First-principles data

HSE06 predicts that Rb$_{2}$SrCr$_{2}$O$_{8}$ (R$\bar{3}$m) has a calculated min. direct gap of 4.55 eV.
HSE06 gives KAg$_{3}$Se$_{2}$ (C2/m) a calculated min. direct gap of 0.85 eV, a crystal density of 5.79 g/cm3 and a ΔE vs. competing phases of -7 meV per atom.
HSE06 predicts that InSnF$_{3}$ (P2$_{1}$/c) has a calculated min. direct gap of 2.68 eV.
r2SCAN gives LiNi$_{2}$AlO$_{6}$ (C2/m) a calculated min. direct gap of 1.91 eV.
r2SCAN predicts that berlinite (aluminum phosphate) (P3$_{1}$21) has a calculated min. direct gap of 6.61 eV.
HSE06 gives KNaCdTe2 (I-4m2) a calculated min. direct gap of 1.78 eV.
HSE06 predicts that sodium zinc antimonide (P4/nmm) has a calculated min. direct gap of 0.07 eV.
HSE06 predicts that Cs$_{4}$MoO$_{5}$ (I$\bar{4}$) has a calculated min. direct gap of 2.99 eV.
HSE06 predicts that RbTaOCl$_{4}$ (Pmn2$_{1}$) has a calculated min. direct gap of 4.11 eV and a calculated E$_{g}$ (with SOC) of 4.06 eV.
HSE06 gives cesium uranate (I4/mmm) a calculated min. direct gap of 3.80 eV.
PBE gives Li3Ga3Se4S2 (C2) a calculated min. direct gap of 1.88 eV.
HSE06 predicts that α-magnesium sesquicarbide has a calculated min. direct gap of 3.52 eV.
HSE06 predicts that Ag$_{4}$P$_{2}$S$_{7}$ (C2/c) has a calculated min. direct gap of 3.01 eV, a crystal density of 4.14 g/cm3 and a ΔE vs. competing phases of 5 meV per atom. In experiments on it, the density is 4.36 g/cm³ (monoclinic, X-ray density, X-ray diffraction).
HSE06 predicts that LiBeB$_{4}$N$_{5}$ (C2/c) has a calculated min. direct gap of 5.23 eV.
HSE06 gives CuAuCl$_{4}$ (C2/c) a calculated min. direct gap of 1.11 eV.
r2SCAN0 predicts that zabuyelite (lithium carbonate) has a calculated min. direct gap of 8.67 eV, a crystal density of 2.16 g/cm3 and a ΔE vs. competing phases of -249 meV per atom. In experiments on it, the optical gap is 7.5 eV (roughly, between 7.1 and 7.6 eV by the onset's assumed shape, at 295 K, by reflection electron energy loss spectroscopy) and the density is 2.11 g/cm³ (273 K).